DFT results

Formula	Symmetry	System	measured	Method	Remark	Result
cubic TaC (100) with a tetragonal Ti5Si4 (001) overlayer	-	-	-	r2SCAN+rVV10	-	work of separation 2.29 J/m²; minimum atom–atom distance between film and substrate 1.90 Å; interfacial contact potential -0.108 eV
CuNi(001) surface	Pmmn, #59	Cu-terminated, with Ni beneath	-	DFT-r2SCAN	-	local magnetic moment of the topmost Ni atoms 0.63 μ_B
Nb2CN	I41/amd	-	-	PET-OMat-S (machine-learned potential)	-	mean atomic volume 11 Å³ per atom
Cu2MgSnTe4	I-42m, #121	-	-	r2SCAN+rVV10	-	C11 64.7 GPa; C12 42.4 GPa; C13 41.7 GPa; C33 68.5 GPa; C44 25.8 GPa; C66 28.6 GPa
CdCr2Se4 spinel	-	-	a = 10.75 Å (spinel, 298 K)	vdW-DF3-opt2	-	unit-cell parameter a 10.766 Å
open-framework Si (Si24)	Cmcm, #63	tellurium on a lattice site (site 2 of 3), substituted fraction x = 1/36	undoped Si (Si24, orthorhombic, Cmcm): band gap = 1.3 eV (direct, approximate value)	vdW-DF-cx	-	calculated max. energy gap near EF 0.264 eV; calculated gap between the highest occupied and lowest unoccupied levels 0.000 eV
C2H6BF4N5	P-1	-	-	DFT-HSE06	-	calculated direct band gap 5.80 eV; calculated electronic band gap Eg with SOC included 5.70 eV
cubic Y2Ti2O7 (100) with a δ-Ni2Si (100) overlayer	-	-	-	r2SCAN+rVV10	this method failed a lab check: work of separation	work of separation 1.43 J/m²
C6H8O4	P-1, #2	-	-	r2SCAN+rVV10	-	ratio of bulk to shear moduli (K/G) 1.99; longitudinal sound velocity vL 4.12 km s⁻¹; sound velocity vT (shear mode) 2.26 km s⁻¹; Debye sound velocity vD 2.52 km s⁻¹; characteristic Debye temperature Θ 367 K; theoretical minimum κL 1.1 W/mK
Ba3F3N	P21/m, #11	-	-	DFT-r2SCAN	-	C46 0.6 GPa
CrSb2Se4	C2/m, #12	-	-	r2SCAN+rVV10	-	abs(m_spin) on Cr (SOC) 3.44 μ_B; total ms (with SOC) 3.99 μB per formula unit
NaTm(CO3)2	C2/c	-	-	DFT-r2SCAN	-	ΔEf -2.3 eV per atom
Cs2H5KOZr	I4mm, #107	-	-	DFT-r2SCAN	-	lowest optical phonon frequency at Γ (imaginary shown as negative) 57.64 1/cm; average electronic part of the relative permittivity 2.995; direction-averaged n(0) 1.731; signed birefringence (nε − nω) 0.006
Al2SbAs	I-42d	(101) surface, ending in half a plane of Sb over Al, from the bulk band edges	-	r2SCAN+rVV10	-	conduction band minimum below the vacuum level 3.6 eV
1T-Se2Ta	-	uniaxial strain ε = +1.6% along [11-20]	-	r2SCAN+D3(BJ)	-	lowest optical phonon frequency at Γ (imaginary shown as negative) 151.4 1/cm
I2O6Pd	Pbca, #61	at the r2SCAN+rVV10 geometry	-	r2SCANh	-	calculated direct band gap 2.53 eV
LaO6RuSrZn	Pc, #7	-	-	r2SCAN and HSE06	-	C11 249 GPa; C12 114 GPa; C13 136 GPa; C22 207 GPa; C23 113 GPa; C33 235 GPa
Cu3Ga2Pd4	P-3m1, #164	-	-	DFT-r2SCAN	-	closest Cu–Ga contact distance 2.49 Å; closest Pd–Ga contact distance 2.56 Å; closest Pd–Cu contact distance 2.57 Å
OS2Sm2	P21/c, #14	-	-	DFT-r2SCAN	-	ratio of bulk to shear moduli (K/G) 2.16; longitudinal sound velocity vL 4.96 km s⁻¹; sound velocity vT (shear mode) 2.65 km s⁻¹; Debye sound velocity vD 2.96 km s⁻¹; characteristic Debye temperature Θ 322 K; theoretical minimum κL 0.76 W/mK
ordered SrMnSn0.5Ge0.5	Imma, #74	-	-	DFT-HSE06	not the ground state; doubtful	ΔEf -0.5 eV per atom
NpO2(SO4)	P21/c	-	-	DFT-HSE06	-	largest magnitude of the magnetisation integrated over one Np-centred atomic sphere 0.78 μ_B
YIn3 on CdZnTe2(001)	-	-	-	r2SCAN with HSE06 band edges	this method failed its lab check	n-type Schottky barrier 0.21 eV; p-type Schottky barrier 1.27 eV
YFe2GeC	Cmcm	-	-	DFT-r2SCAN	-	Y-4d N(EF) per eV per Y atom 0.22; Fe-3d N(EF) per eV per Fe atom 0.39; Ge-4s N(EF) per eV per Ge atom 0.007; Ge-4p N(EF) per eV per Ge atom 0.15; C-2p N(EF) per eV per C atom 0.093
CdFePd2	P4/mmm, #123	double counting: fixed, bands: r2scan, kelvin: 600	-	r2SCAN+DMFT at 600 K with a fixed double counting	-	percentage of magnetic-ion-derived states at the poorer edge of the DMFT gap Eg, reported as 0 if Eg is zero or set by a wide band 0.00 %; site-averaged persistent magnetic moment μ_Fe in DMFT 2.86 μ_B
InAlSb2	P-4m2	Mg on In's site, in the growth that favours it most	-	r2SCAN+rVV10 with HSE06 band edges	-	defect formation energy at the valence band maximum (q = 0) 0.73 eV; defect formation energy at the valence band maximum (q = -1) 0.76 eV
ordered In0.5Ga0.5Sb	P3m1, #156	-	-	DFT (LDA)	-	second-order elastic constant C44 20.74 GPa; Poisson's ratio (Hill) 0.283; empirically estimated Vickers hardness 3.798 GPa; longitudinal acoustic velocity (polycrystalline average) 3.812 km s⁻¹; transverse elastic wave velocity in the polycrystal 2.096 km s⁻¹; elastic-constant Debye temperature TD 221.3 K
α-CoSn3	-	-	CoSn3 (phase not stated): Young's modulus = 98 GPa	DFT-r2SCAN	-	shear modulus of elasticity 47 GPa; elastic modulus 109 GPa
rhombohedral FOY	R-3m, #166	ruthenium interstitial	-	DFT-HSE06	-	PL band width W(300 K) for hole capture by the +1 state 0.77 eV
LaGaO3	I4/mcm	-	LaGaO3 (Pnma): quadrupole coupling = 2 MHz (for Ga, for ⁶⁹Ga, by solid-state NMR, on a powder)	DFT-r2SCAN	-	absolute value of eQV_zz/h at the gallium nucleus 1.48 MHz; Ga NQR frequency ν_NQR (highest line) 0.742 MHz
HfZn2	P-62m	-	HfZn2 (cubic Laves, MgCu2 type, Fd-3m): band gap = 0 eV (a metal, no gap)	DFT-r2SCAN	-	calculated band gap Eg 0.0 eV
CsNdO2	P63/mmc, #194	hole-type charge carriers	-	r2SCAN + SOC	-	peak relaxation-time-normalized power factor at 300 K 24 ×10¹⁰ W/(m K² s); peak relaxation-time-normalized power factor at 600 K 31 ×10¹⁰ W/(m K² s); peak relaxation-time-normalized power factor at 900 K 32 ×10¹⁰ W/(m K² s)
F5I	Cmc21, #36	under an applied pressure of 2 GPa	-	evGW0@PBEsol	-	calculated smallest valence-to-conduction band gap at the same k-point 8.697 eV